Experiments find that YbI2 (CdI2 type (C6), P-3m1, Z = 1) has a cell volume V of 121 Å³. Experiment gives MgRh2O4 (spinel, Fd-3m, Z = 8) a cell volume V of 620.7 Å³. Experiment gives CuScO2 (R-3m, hexagonal axes, Z = 3, powder) a cell volume V of 153.5 Å³. Experiments find that CuH2SiO4 (R-3, hexagonal axes, 144 atoms per cell) has a cell volume V of 1467 Å³. Experiments find that GdNi5 (P6/mmm, 6 atoms per cell) has a cell volume V of 82.75 Å³. Experiments find that BaPd2 (Fd-3m, Z = 8, powder) has a cell volume V of 503 Å³. Experiment gives Co3Sb4O6F6 (I-43m, 38 atoms per cell, 293 K, diffraction) a cell volume V of 546.5 Å³. Experiment gives K3V3P4H2O17 (Pnna, Z = 4, 297 K, diffraction) a cell volume V of 1459 Å³. Experiments find that SbPOCl8 (Pnma, Z = 4, diffraction) has a cell volume V of 1182 Å³. Experiments find that Tl2MoO4 (P-3m1, Z = 2, 350 K, diffraction) has a cell volume V of 275.5 Å³. Experiments find that C10H9ClO3 (P-1, Z = 2, 173 K, diffraction) has a cell volume V of 467.4 Å³. Experiments find that NaN3 (CsCl2I type, R-3m, hexagonal axes, 12 atoms per cell) has a cell volume V of 174.2 Å³. Experiment gives C24H20BNa (I-42m, 92 atoms per cell, 295 K, diffraction) a cell volume V of 980.1 Å³. Experiment gives TlF (Pbcm, 8 atoms per cell, diffraction) a cell volume V of 173.4 Å³. Experiment gives Ni21U2B6 (Cr23C6 type (tau), Fm-3m, Z = 4) a cell volume V of 1207 Å³. Experiment gives UP2S7 (Fddd, Z = 16, 296 K, diffraction) a cell volume V of 4082 Å³. Experiments find that SbRu (Pnma, Z = 4, diffraction) has a cell volume V of 145.2 Å³. Experiments find that Ta2N (β, P-31m, Z = 3) has a cell volume V of 119 Å³. Experiments find that TiO2 (anatase, I41/amd, 12 atoms per cell) has a cell volume V of 136.6 Å³. Experiments find that MgCdAg2 (Fm-3m, Z = 4, diffraction) has a cell volume V of 292.6 Å³. Experiments find that La2SO2 (P-3m1, 5 atoms per cell, single crystal) has a cell volume V of 98.52 Å³. Experiment gives AgGaTe2 (chalcopyrite, I-42d, Z = 4, 667 K, X-ray powder diffraction) a cell volume V of 483.1 Å³. Experiment gives KH2AsO4 (H2_2 (KH2PO4 type), I-42d, 32 atoms per cell) a cell volume V of 415.1 Å³. Experiments find that SrZn13 (NaZn13 type (D2_3), Fm-3c, Z = 8, X-ray diffraction) has a cell volume V of 1833 Å³. Experiment gives KCuO (I4/m, Z = 8, diffraction) a cell volume V of 474.3 Å³. Experiments find that Ni11As8 (maucherite, P41212, Z = 4) has a cell volume V of 1028 Å³. Experiment gives HfPbO3 (Pbam, Z = 8, powder neutron diffraction) a cell volume V of 558.9 Å³. Experiment gives Eu2ZnP2 (Cmc21, Z = 4, 200 K, diffraction) a cell volume V of 485.7 Å³. Experiments find that C8H32N4O16P4 (I-4, Z = 2, diffraction structure refinement) has a cell volume V of 1163 Å³. Experiments find that Bi2Se3 (R-3m, hexagonal axes, 15 atoms per cell) has a cell volume V of 421.7 Å³. Experiment gives TiSe2 (hexagonal, P-3m1, 3 atoms per cell) a cell volume V of 65.19 Å³. Experiments find that ZnSe (zincblende, F-43m, Z = 4) has a cell volume V of 182.7 Å³.